We ran r2SCAN+U on Tl3Ni2CoF9 (P-3m1) and found that its electron mass (in the ab plane) is 1.2 m_e and its electron mass (along c) is 1.7 m_e.
When MgPt3(SO4)6 (R3) (at 300 K) is calculated with r²SCAN, the frequency below which heat is carried (50%) is 36 cm-1.
We ran r²SCAN on Ba2PF (P2_1/c) and found that its density is 4.58 g/cm³, its energy above competing phases is 2 meV/atom and its cohesive energy is 4.43 eV/atom.
We ran r²SCAN on Ca2TaNbN4 (P2/m) and found that its wavelength (dip in reflectance) is 630 nm and its reflectance (dip in reflectance) is 17 %.
When Ir2CuGa (Fm-3m) (on the lattice of Ir2CuAl) is calculated with r²SCAN, the mean distance to the nearest neighbour is 2.576 Å and the mean distance from the Ga site to its 8 nearest neighbours is 2.576 Å.
We ran HSE06 on Y3Au7Si4 (C2/m) and found that its calculated band gap is 0.00 eV.
We ran r²SCAN on Cd2ScSbO6 (R3) and found that its net magnetic moment is 0.00 μB/atom.
We ran r2SCAN+rVV10 on Na3La2ScSe6 (C2/m) and found that its nearest neighbours (Sc–Se) is 2.76 Å, its nearest neighbours (Na–Se) is 2.97 Å and its nearest neighbours (La–Se) is 2.98 Å.
We ran r²SCAN on Sr2Pd3AuGa4 (P-4m2) and found that its formation energy is -0.71 eV/atom.
When YCBr (C2/m) is calculated with r2SCAN+rVV10, the absorption of a small sphere in water (400 to 700 nm) is 22 μm²/μm³ and the absorption of a small sphere in water (700 to 1350 nm) is 15 μm²/μm³.
We ran r2SCAN+rVV10 on BiCuO2 (P2_1/m) and found that its highest phonon frequency is 689 cm-1, its highest longitudinal phonon frequency at gamma is 688 cm-1, its mean phonon frequency is 269 cm-1, its Debye temperature of the mean phonon frequency is 516 K, its widest phonon gap is 60 cm-1 and its zero point energy is 50.0 meV/atom.
When Li3MgHg2 (P-3m1) is calculated with r²SCAN, the reflectance (450 nm) is 78 %, the reflectance (550 nm) is 78 %, the reflectance (633 nm) is 78 % and the reflectance (650 nm) is 78 %.
We ran r2SCAN+rVV10 on the (112) face of CaCuAl4 (Cmcm) and found that its work function is 4.06 eV.
When Mg3Au4Al (P4/mmm) is calculated with PET-OMat-S (machine-learned potential), the shear modulus (Hill average) is 28.44 GPa, the Young's modulus (Hill average) is 76.86 GPa, the elastic constant C11 is 108.0 GPa, the elastic constant C12 is 75.47 GPa, the elastic constant C13 is 75.51 GPa and the elastic constant C33 is 106.7 GPa.
We ran HSE06 on SnB4O7 (P2/c) and found that its calculated least direct gap is 4.14 eV.
When Cd5S2Se3 (C2) is calculated with r2SCAN+rVV10, the volume is 27.0 Å³/atom.
We ran r2SCAN + SOC on electrons in the conduction band of Rb2CuCl3 (Pnma) and found that its highest power factor over relaxation time (300 K) is 2.7 ×10¹⁰ W/(m K² s), its highest power factor over relaxation time (600 K) is 8.2 ×10¹⁰ W/(m K² s) and its highest power factor over relaxation time (900 K) is 14 ×10¹⁰ W/(m K² s).
We ran r2SCAN+rVV10 on I41/amd WB(001) on Pnma Li3PO4(100) (remark: this method failed a lab check: work of separation) and found that its work of separation is 0.87 J/m².
When C7H9NO2 (P-1) is calculated with r2SCAN+rVV10, the volume is 8.1 Å³/atom. In experiments on it, the volume is 8.81 Å³/atom (294 K, diffraction).
When C8H19AlCl2N2 (P2_1) is calculated with vdW-DF3-opt2 (remark: doubtful: it includes the strain energy of another functional's geometry), the formation energy is -0.32 eV/atom.
We ran HSE06 on a neutral O vacancy (next to 2 Hf and 1 Nb) in TiHf2NbO8 (Cmmm) (24-atom cell) and found that its net spin moment of the cell is 2 μB.
We ran HSE06 + SOC on valence-band holes in Ag2Ga2TeSe3 (C2) and found that its Seebeck coefficient at 600 K (doping 1e+18 per cm³) is 554 μV/K, its Seebeck coefficient at 600 K (doping 1e+19 per cm³) is 361 μV/K, its Seebeck coefficient at 600 K (doping 1e+20 per cm³) is 198 μV/K and its Seebeck coefficient at 600 K (doping 1e+21 per cm³) is 89 μV/K.
We ran r²SCAN on B2 ScCu (Pm-3m) and found that its shear modulus is 44.6 GPa, its Young's modulus is 116 GPa, its Poisson ratio is 0.30, its density is 5.32 g/cm³, its hydrostatic bulk modulus is 96.1 GPa and its universal anisotropy index is 0.16.
When the (010) face of Ga3AlBAs5 (Cm) (film 3.9 angstroms in thickness) is calculated with sX-LDA, the surface electron affinity is 3.87 eV.